Calculated properties

Formula, Symmetry, Case, Functional, Remark, Result, experiment
YbBrF, P4/nmm, -, "the Hubbard-I limit (on PBEsol, with multiplets scaled to measurement)", -, f-ion oxidation state (Hubbard-I) 2, -
rubidium lithium molybdate (RbLiMoO4), Cc, -, r²SCANh, -, V/N 18.3 Å³/atom, -
AlBNP, P3m1, "(11-20) slab, 9.5 Å slab", HSE06@PBE, -, calculated smallest direct gap 2.398 eV, -
AcNi2Sb2, P4/nmm, element: Ni, r²SCAN, -, avg. screening shift (Ni 2p3/2) -0.08 eV, -
3R-silver indium oxide, -, "+4.5% biaxial strain parallel to (0001), zero out-of-plane strain", GGA-PBEsol, -, average nearest-neighbor distance 2.133 Å; shortest O–X distance (X in the first shell) 2.100 Å; longest O bond length in the first coordination shell 2.232 Å, -
CuNbOF4, C2, -, r²SCAN, -, ρ 4.25 g/cm^3; formation energy ΔEcp relative to the most competing phases 85 meV/atom; cohesive energy 5.02 eV per atom, -
FeZrF6, P-1, -, r²SCAN+U, -, V/N 15.5 Å³/atom, -
zinc-blende gallium nitride, F-43m, -, GGA-PBEsol, -, ρ 6.117 g/cm^3; average nearest-neighbor distance 1.947 Å; unit cell dimension a 4.497 Å; mean Ga-site bond distance (CN = 4) 1.947 Å, "density 6.095 g/cm³ (zincblende), a = 4.52 Å (3C, 298 K)"
dithallium tritelluride (Tl2Te3), C2/c, temperature: 600, "PET-OMAD, anharmonic (SCPH), on a structure that the potential relaxed and DFT didn't", -, "MLIP-based SCPH lowest static phonon frequency of the superlattice at 600 K 12 cm-1; SCPH static frequency of the lowest cell-doubling phonon at 600 K with an MLIP 15 cm-1; static frequency of the lowest Γ-point optical phonon at 600 K from SCPH with a machine-learned potential 20 cm-1; lowest static optical phonon frequency at Γ, if that mode is polar (SCPH, ML potential, 600 K) 20 cm-1; lattice anharmonicity σ from SCPH calculations at 600 K with a machine-learned force field 0.51; equilibrium volume at 600 K (SCPH, MLIP) 33.24 Å³/atom", -
BaPo(BO3)2, R-3, -, GGA-PBEsol, -, V/N 14.2 Å³/atom, -
HgPdCl6, R-3, -, r²SCAN+rVV10, -, net spin moment 0.00 Bohr magnetons per atom, -
CaAu2, I4/mmm, -, r²SCAN, -, ρ 11.24 g/cm^3; formation energy ΔEcp relative to the most competing phases 56 meV/atom; cohesive energy 3.68 eV per atom; density of states at the Fermi level 0.35 per eV per atom, -
zinc-blende InP, F-43m, "+1.5% biaxial strain in the (001) plane, other dimensions held", GGA-PBEsol, -, E_strain 5.004 meV/atom; half-trace of the in-plane stress tensor (compression negative) 2.063 GPa, -
Na3Be2Ge3As, Cmcm, -, HSE06, -, calculated lowest direct bandgap 0.39 eV, -
double perovskite La2FeCrO6, R-3, -, r²SCAN+U, -, V/N 12.0 Å³/atom, -
WMoSe4, C2/m, "freestanding sheet, 1L", PBE+D3(BJ), -, cleavage energy Ecl 0.57 J m-2, -
ZnHfO3, R3c, -, MACE-MPA-0 (machine-learned potential), doubtful, ΔHf -2.80 eV per atom, -
KNaH2, P4/mmm, -, GGA-PBEsol, -, bulk modulus 18 GPa, -
α-strontium disilicide, -, "(001) slab, 9.8 Å slab", r²SCAN+D3(BJ), -, work function Φ 3.59 eV, -
IrAsSe, P213, -, GGA-PBEsol, -, polycrystalline shear modulus in the Voigt-Reuss-Hill approximation 106.0 GPa; polycrystalline Young's modulus (Hill) 264.4 GPa; second-order elastic constant C11 360.5 GPa; second-order elastic constant C12 82.02 GPa; second-order elastic constant C44 88.15 GPa, -
potassium chloride (KCl), -, at 8 gigapascals, LDA, doubtful, average linear thermal expansion coefficient at 300 K 9.862 ppm/K; average Grüneisen parameter at 300 K 1.060, "KCl (Fm-3m) at ambient pressure: Grüneisen parameter 1.6 (298 K, thermal expansion); KCl (sylvite, Fm-3m) at ambient pressure: linear thermal expansion coefficient 36 10⁻⁶/K"
EuTaW4B4, P4/m, -, r²SCAN, -, largest atomic magnetic moment 6.38 μ_B; magnetization 0.00 T; absolute value of the spin polarization at EF 0.0 %; magnetic energy difference ΔE = E_other − EFM (lowest-energy other order) -6 meV per magnetic atom, -
TiSiC2, P-4m2, -, GGA-PBEsol, -, unit cell dimension a 3.178 Å; lattice constant c 4.607 Å; ρ 3.568 g/cm^3; average nearest-neighbor distance 1.937 Å, -
infinite-layer SrCuO2, -, -, HSE06+D3, -, ΔHf -1.85 eV per atom, -
ZrAsBr, P3m1, "sheet, 5 layers", PBE+D3(BJ), -, cleavage energy Ecl 0.49 J m-2, -
scandium chloride (ScCl3), Pm-3m, -, HSE03, -, calculated bandgap 3.85 eV, -
GeSi3, Cm, -, GFN1-xTB (tight binding), doubtful, effective mass of electrons 0.40 m_0, -
Li3TlCl2, P-3m1, -, r²SCAN+rVV10, -, smallest eigenvalue of the plasma frequency tensor 0.56 eV; solar absorptance of a flat surface 45 %; −ε1/ε2 at 633 nm 0.50; reflectance (633 nm) 46 %; absolute reflectance anisotropy between polarizations at 633 nm 45 points, -
CeCo4B4, P4_2/nmc, -, GGA-PBE, -, net spin moment 0.00 Bohr magnetons per atom, -
AgCuGa, P3m1, -, PET-OMat-S (machine-learned potential), -, "second-order elastic constant C44 21.09 GPa; isotropic Poisson ratio (VRH) 0.395; vL (polycrystal) 3.718 km s⁻¹; speed of sound (shear waves, polycrystal) 1.550 km s⁻¹; θD from elastic constants 209.1 K", -
1T-Li2MnO2, -, -, r²SCAN+rVV10, -, ρ 3.72 g/cm^3; formation energy ΔEcp relative to the most competing phases 39 meV/atom; cohesive energy 4.44 eV per atom, -
InBN2, P-4m2, (001) in-plane biaxial strain of -0.5%, GGA-PBE, -, E_strain 0.546 meV/atom; half-trace of the in-plane stress tensor (compression negative) -1.725 GPa, -